compound & symmetry & system & method & remark & result & expt. \\
\hline
theta-Al2O3 & C2/m & Hf on Al's site & HSE06 hybrid DFT & - & M_tot (q = +1) 0 μB; M_tot (q = 0) 1 μB; M_tot (q = -1) 0 μB & - \\
KCaSb & P4/nmm & - & PET-OMat-S (machine-learned potential) & - & lowest q = 0 optical phonon frequency ν_opt (minus sign if imaginary) 51.38 cm^-1 & - \\
TiNbAl₆ & P4/mmm & - & r2SCAN meta-GGA & - & n(Ti 3d) per atom summed over filled states 3.2; mean energy of the filled titanium 3d states measured from the Fermi level -1.45 eV; n(Nb 4d) per atom summed over filled states 4.7; mean energy of the filled niobium 4d states measured from the Fermi level -2.21 eV; n(Al 3p) per atom summed over filled states 2.1; mean energy of the filled aluminum 3p states measured from the Fermi level -3.68 eV & - \\
Ti2Nb6Rh & C2/m & - & r2SCAN meta-GGA & - & absorption cross section per particle volume (C_abs/V) for a small sphere immersed in water, 400 to 700 nm 12 μm²/μm³; absorption cross section per particle volume (C_abs/V) for a small sphere immersed in water, 700 to 1350 nm 3.2 μm²/μm³ & - \\
La2NiCuGe2 & P-6m2 & - & PET-OMat-S (machine-learned potential) & - & bulk modulus B 77 GPa & - \\
Ca3VN3 & Cmcm & C on N's site, site 8g at 0.19 0.62 0.25 & r2SCAN with HSE06 band edges & - & luminescence band width at room temperature for capture of an electron by the defect with charge 0 0.36 eV & - \\
CaZn₂ & Imma & - & LAK & - & elastic tensor component C33 67.8 GPa; elastic tensor component C44 24.0 GPa; elastic tensor component C66 16.8 GPa & - \\
C₁₆H₁₂N₂O₂ & P1̄ & - & r2SCAN+rVV10 shifted to the HSE06 gap & - & RI at 589 nm (46° from the c axis) 1.63; index of refraction at 20° to the a-axis for a wavelength of 589 nm 2.05; 589 nm refractive index along an indicatrix axis inclined at 34° to b 2.14 & - \\
H₃OCl & R3m & - & HSE06+D3 & - & lowest q = 0 optical phonon frequency ν_opt (minus sign if imaginary) 179.6 cm^-1 & - \\
BaCu₂S₂ & I4₁/amd & - & r2SCAN meta-GGA & - & average volume per atom 25.0 A^3/atom & BaCu2S2 (Pnma): volume = 19.67 Å³/atom (diffraction) \\
CuSe₃Br & Pmna & - & AMSET without the carriers' screening of phonons (r2SCAN's bands fitted to HSE06's, with spin-orbit coupling) & - & p-type carrier mobility at 900 K computed with AMSET 3 cm²/Vs; maximum p-type power factor at 900 K from AMSET 5.5 μW/(cm K²); S (AMSET, p = 10¹⁹ cm⁻³, T = 900 K) 482 μV/K; peak p-type ZT at 900 K with an assumed lattice thermal conductivity 0.40; second-best-axis μ_p at 900 K computed with AMSET 2 cm²/Vs; inverse hole lifetime due to polar phonons in the impurity-free crystal at 900 K 291.6 per ps & - \\
InGaPAs & Pmm2 & (001) in-plane biaxial strain of +0.8% & mBEEF & - & calculated E_g 0.71 eV & - \\
RbNiRhF₆ & P312 & - & r2SCAN+U & - & average Bader volume of Rb 26.6 Å3; average Bader volume of Ni 9.0 Å3; average Bader volume of Rh 12.1 Å3; average Bader volume of F 14.8 Å3 & - \\
AgGaSTe & P3m1 & - & rev-vdW-DF2 & - & density of states N(E) averaged over approximately E_F ± 0.2 eV 0.593 states/eV per atom & - \\
Ti₅Pd₅Cu₂ & C2/m & - & r2SCAN meta-GGA & - & interband part of Im ε(ω) at a photon energy of 3 eV 17; interband part of Im ε(ω) at a photon energy of 5 eV 9.8 & - \\
ZrIrAl₅ & P4/mmm & - & r2SCAN+DMFT at 600 K with a fixed double counting & - & percentage of magnetic-ion-derived states at the poorer edge of the DMFT gap E_g, reported as 0 if E_g is zero or set by a wide band 0.00 % & - \\
La₂MgBi₂ & I4/mmm & - & r2SCAN meta-GGA & - & net magnetic moment μ 0.00 Bohr magnetons per atom & - \\
Cu₃Al & Pmmn & - & r2SCAN meta-GGA & - & unscreened Drude plasma energy 8.16 eV; unscreened plasma energy (minimum over polarisation directions) 7.58 eV; −ε_1/ε_2 at 633 nm 2.7; opaque-surface solar absorptance α_sol 22 %; T_lum (film thickness 10 nm) 51 %; mean imaginary part of the interband dielectric function from 800 to 2500 nm 21 & - \\
Sc₂Ni₂Sn & Immm & - & r2SCAN meta-GGA & - & V_zz(Sc) 1.34 ×10²¹ V/m²; scandium electric field gradient (EFG) asymmetry parameter 0.30; magnitude of the Sc quadrupole coupling constant 7.14 MHz; highest NQR transition frequency for Sc 1.52 MHz; V_zz(Ni) 6.24 ×10²¹ V/m²; nickel electric field gradient (EFG) asymmetry parameter 0.61 & - \\
Li₁₁Nb₁₂O₃₆ & P1 & - & r2SCAN meta-GGA & - & average Bader charge of Li 0.91 e; average Bader charge of Nb 2.88 e; average Bader charge of O -1.24 e & - \\
Sc₃RuLi₂ & P4/mmm & - & r2SCAN meta-GGA & doubtful & net magnetic moment μ 0.18 Bohr magnetons per atom & - \\
PtPd₂Cu₉ & I4/mmm & I4/mmm site ordering, fraction of unlike pairs = 56% & MACE-MPA-0 (machine-learned potential) & - & relative energy E_rel (reference: P4/mmm ordering) -1.810 meV/atom & - \\
C₁₅H₁₁ClO & P1̄ & - & r2SCAN+rVV10 & - & effective mass of electrons at an angle of 12° to the crystallographic b axis 2.2 m0; effective mass of electrons at an angle of 26° to the crystallographic a axis 12 m0; conduction-band effective mass at 12° from [101̄] 24 m0 & - \\
NiCu2P & R3m & - & r2SCAN meta-GGA & - & mean imaginary part of the interband dielectric function from 800 to 2500 nm 22 & - \\